First-principles data

Crystal; Symmetry; Case; Method; Result; expt.
HfZr3Se6Te2; P3m1; -1.5% biaxial strain in the (0001) plane; LDA; density of electronic states g(E) within roughly 0.4 eV on either side of the Fermi level 0.239 states/eV per atom; -
Cd3HgSb4As4; R3m; biaxially strained by +4.5% in the (0001) plane; PBEsol; "density of electronic states g(E) within roughly 0.4 eV on either side of the Fermi level 0.403 states/eV per atom; avg. in-plane stress (+ = tension) 2.849 GPa"; -
FeCr2S4; Fd-3m; -; PBEsol; "density of electronic states g(E) within roughly 0.4 eV on either side of the Fermi level 0.518 states/eV per atom; spin polarization near E_F 78.37 %; maximum spin magnetic moment on a single atom 2.805 μ_B"; ordered moment 3.69 μB (for Fe, at 4 K, by neutron diffraction, on a powder)
Sc2Ni12P7; P-6; Hf substituting for Sc (HfSc) (15-fold site), on 1 of 4 sublattice sites; MS1; density of electronic states g(E) within roughly 0.4 eV on either side of the Fermi level 0.492 states/eV per atom; -